B6O (space group R-3m); DFT (r2SCAN); Cv (T = 50 K) 0.7 J/(mol K); Cv (T = 100 K) 6.3 J/(mol K); Cv (T = 200 K) 35.7 J/(mol K); Cv (T = 298 K) 70.7 J/(mol K); Cv (T = 600 K) 133.0 J/(mol K); Cv (T = 1000 K) 157.5 J/(mol K) [measured: B0.857143O0.142857 (alloy, R-3m): heat capacity = 10.24 J/(mol K) (298.15 K, calorimetric data of Tsagareishvili et al.)]
intermetallic Mn3Ni2 (space group P4/mmm); DFT (r2SCAN); Cv (T = 50 K) 20.5 J/(mol K); Cv (T = 100 K) 67.5 J/(mol K); Cv (T = 200 K) 105.0 J/(mol K); Cv (T = 298 K) 115.0 J/(mol K); Cv (T = 600 K) 122.5 J/(mol K); Cv (T = 1000 K) 124.0 J/(mol K)
zirconium carbosulfide MAX phase (Zr2CS) (space group P6_3/mmc); DFT (r2SCAN); Cv (T = 50 K) 8.8 J/(mol K); Cv (T = 100 K) 35.6 J/(mol K); Cv (T = 200 K) 68.0 J/(mol K); Cv (T = 298 K) 82.0 J/(mol K); Cv (T = 600 K) 94.8 J/(mol K); Cv (T = 1000 K) 98.0 J/(mol K)
AgScSeS (space group Cm); DFT (r2SCAN); Cv (T = 50 K) 35.2 J/(mol K); Cv (T = 100 K) 66.0 J/(mol K); Cv (T = 200 K) 88.0 J/(mol K); Cv (T = 298 K) 94.0 J/(mol K); Cv (T = 600 K) 98.4 J/(mol K); Cv (T = 1000 K) 99.2 J/(mol K)